Computed values

crystal; space group; case; method; volume [Å3/atom]; experiment
V2Ni3Si; P63/mmc; -; r²SCAN; 12; -
CeB4; P4/mbm; -; rVV10; 11; volume = 10.62 Å³/atom (diffraction)
CSi4; I41/amd; -; HSEsol; 15; -
Ag5Al2; I4/mmm; at 5 GPa; PBEsol; 16; -
InTaO4; Cmmm; -1% uniaxial strain along [100]; PET-OMat-S (machine-learned potential); 13; unstrained InTaO4 (P2/c): volume = 11.98 Å³/atom (diffraction)
La3AsTe6; Cmc21; -; r2SCAN+rVV10; 36; -
V2Sb; I4/mmm; -; r²SCAN; 18; -
NaSe; P-1; -; LDA; 26; -
Zr2Ga; I4/mcm; -; r²SCAN; 20; volume = 20.39 Å³/atom (diffraction)
Hf2V5Ni3; Pmma; -; r²SCAN; 14; -
TlKHgTe; F-43m; -; PET-OMat-S (machine-learned potential); 35; -
RbKPuF6; P-31c; -; r2SCAN+U; 22; -